First-principles data

Compound, Symmetry, System, experiment, Functional, Remark, Result
Zr8ON2, C2/m, "neutral N vacancy, N-rich", -, DFT-r2SCAN, -, energy of formation 4.5 eV
TmFe6Sn6, P6/mmm, -, -, DFT-r2SCAN, -, dNN(Fe–Fe) 2.70 Å; nearest-neighbour Fe–Sn distance 2.70 Å; nearest-neighbour Tm–Sn distance 3.00 Å
NaNiUS3, Cmcm, -, -, DFT-r2SCAN, -, Drude plasma energy ħΩ_p 1.49 eV; Fermi velocity vF (rms) 2.52 ×10⁵ m/s; λ × ρ0 56.8 ×10⁻¹⁶ Ω m²; lowest free-carrier plasma energy 0.36 eV; largest principal value of ωp 2.41 eV; electrical resistivity times electron mean free path (ρ·λ) for transport along the best axis 21.9 ×10⁻¹⁶ Ω m²
a-Al0.6Si0.32B0.08O0.664N0.664, -, -, -, r²SCAN+rVV10, a learned potential made the glass, ε∞ 3.36; εs 7.74
ilmenite-type CuVO3, R-3, native vanadium interstitial, -, r²SCAN with HSE06 band edges, further charges may be stable, charge-state transition level (+/2+) referenced to the VBM 1.02 eV; charge-state transition level (+/2+) under the CBM 0.44 eV; charge-state transition level (3-/+) referenced to the VBM 1.18 eV; charge-state transition level (3-/+) under the CBM 0.27 eV
perovskite SmTiO3, -, "(010) facet, top layer half a plane of SmO, then O, from the bulk band edges", -, r²SCAN+U, 4f levels left out, conduction band minimum below the vacuum level 1.4 eV
K2BaIrO5, Immm, -, -, BLYP, -, electronic DOS in a window of about ±0.2 eV centered on the Fermi energy 0.737 states/eV per atom
Nd2MgCu2, P4/mbm, -, -, DFT-r2SCAN, -, position of the reflectivity dip 490 nm; reflectivity at the dip 45 %
SrPt3ZnB, P6/mmm, -, -, DFT-r2SCAN, -, mean atomic volume 16 Å³/atom
Sn6As2Te3Se, C2/m, -, -, r²SCAN+rVV10, -, electronic DOS at the Fermi energy 0.43 per eV per atom
cubic Ta(100) covered by SiO2(001) [I-42d] (distorted by relaxation), -, -, -, r²SCAN+rVV10, this method missed its lab check, cross-plane DC dielectric constant of the film 3.92
ilmenite lithium metaniobate, -, -, "highest zone-centre phonon 738 cm⁻¹ (powder, Raman scattering)", DFT-HSE06, without LO-TO splitting, highest Γ-point phonon frequency 810 cm^-1
AgSbTeO6, P-31c, p-type carriers, -, HSE06 with spin–orbit coupling, -, Seebeck coefficient at 900 K and a carrier concentration of 1e+18 cm⁻³ 831 μV/K; Seebeck coefficient at 900 K and a carrier concentration of 1e+19 cm⁻³ 633 μV/K; Seebeck coefficient at 900 K and a carrier concentration of 1e+20 cm⁻³ 434 μV/K; Seebeck coefficient at 900 K and a carrier concentration of 1e+21 cm⁻³ 233 μV/K
Mg2PdSn, P63/mmc, -, -, DFT-r2SCAN, -, electronic DOS at the Fermi energy 0.21 per eV per atom
ordered Hf0.5Zr0.5O2, I41/a, at 300 kelvin, -, DFT-r2SCAN, -, lattice thermal conductivity κL 3.3 W/m·K; lattice thermal conductivity without isotope scattering 3.3 W/m·K; lattice thermal conductivity at a crystallite size of 100 nm 3.1 W/m·K; lattice component of thermal diffusivity 1.2 mm²/s; ρc_v 2.81 MJ/(m³ K); anharmonic phonon line width in % of frequency (heat-capacity-weighted average) 6.7
Sc2ZrNi4Si4, Immm, -, -, DFT-r2SCAN, -, nearest-neighbour Ni–Si distance 2.34 Å; nearest-neighbour Sc–Si distance 2.73 Å; nearest-neighbour Zr–Si distance 2.74 Å